{"compound": "intermetallic SrBi", "space_group": "C2/m, no. 12", "method": "r2SCAN+rVV10", "energy above the convex hull [meV atom⁻¹]": 75, "E_coh [eV/atom]": 3.19, "DOS(EF) [per eV per atom]": 0.21, "bare electronic specific heat coefficient γ [mJ/(mol K²)]": 0.98, "volumetric mass density [g cm⁻³]": 6.74, "formation energy per atom including spin-orbit coupling [eV/atom]": -0.944}
{"compound": "Ba2Au3Sn4Sb (barium gold tin antimonide)", "space_group": "P-4m2, no. 115", "method": "r2SCAN", "energy above the convex hull [meV atom⁻¹]": 75, "E_coh [eV/atom]": 3.56, "DOS(EF) [per eV per atom]": 0.33, "bare electronic specific heat coefficient γ [mJ/(mol K²)]": 7.8, "volumetric mass density [g cm⁻³]": 8.76, "formation energy per atom including spin-orbit coupling [eV/atom]": -0.577}
{"compound": "Y5Ru3", "space_group": "C2/m", "method": "r2SCAN", "energy above the convex hull [meV atom⁻¹]": 43, "E_coh [eV/atom]": 5.22, "DOS(EF) [per eV per atom]": 0.57, "bare electronic specific heat coefficient γ [mJ/(mol K²)]": 10.80, "volumetric mass density [g cm⁻³]": 6.52}
{"compound": "intermetallic Sc3Ag2Sn", "space_group": "Cmmm, no. 65", "method": "r2SCAN", "energy above the convex hull [meV atom⁻¹]": 93, "E_coh [eV/atom]": 3.91, "DOS(EF) [per eV per atom]": 0.81, "bare electronic specific heat coefficient γ [mJ/(mol K²)]": 11.40, "volumetric mass density [g cm⁻³]": 6.23, "formation energy per atom including spin-orbit coupling [eV/atom]": -0.400}
{"compound": "LiBaHgF6 (lithium barium mercury fluoride)", "space_group": "P312, no. 149", "method": "r2SCAN", "energy above the convex hull [meV atom⁻¹]": 76, "E_coh [eV/atom]": 3.64, "DOS(EF) [per eV per atom]": 0.79, "bare electronic specific heat coefficient γ [mJ/(mol K²)]": 16.74, "volumetric mass density [g cm⁻³]": 5.18, "formation energy per atom including spin-orbit coupling [eV/atom]": -2.609}
{"compound": "intermetallic ScMg5Pd2", "space_group": "Immm, no. 71", "method": "r2SCAN", "energy above the convex hull [meV atom⁻¹]": 105, "E_coh [eV/atom]": 2.94, "DOS(EF) [per eV per atom]": 0.50, "bare electronic specific heat coefficient γ [mJ/(mol K²)]": 9.52, "volumetric mass density [g cm⁻³]": 4.02}
{"compound": "intermetallic GdPb3", "space_group": "Pm-3m, no. 221", "experiment": "formation enthalpy -180 kJ/mol (a preliminary result, at room temperature, by direct calorimetry)", "method": "r2SCAN", "energy above the convex hull [meV atom⁻¹]": 3, "E_coh [eV/atom]": 3.50, "DOS(EF) [per eV per atom]": 0.70, "bare electronic specific heat coefficient γ [mJ/(mol K²)]": 6.56, "volumetric mass density [g cm⁻³]": 11.23, "formation energy per atom including spin-orbit coupling [eV/atom]": -0.414}
{"compound": "La4BiTe2Se", "space_group": "P2/m", "method": "r2SCAN+rVV10", "energy above the convex hull [meV atom⁻¹]": 22, "E_coh [eV/atom]": 5.20, "DOS(EF) [per eV per atom]": 0.51, "bare electronic specific heat coefficient γ [mJ/(mol K²)]": 9.68, "volumetric mass density [g cm⁻³]": 6.91, "formation energy per atom including spin-orbit coupling [eV/atom]": -1.800}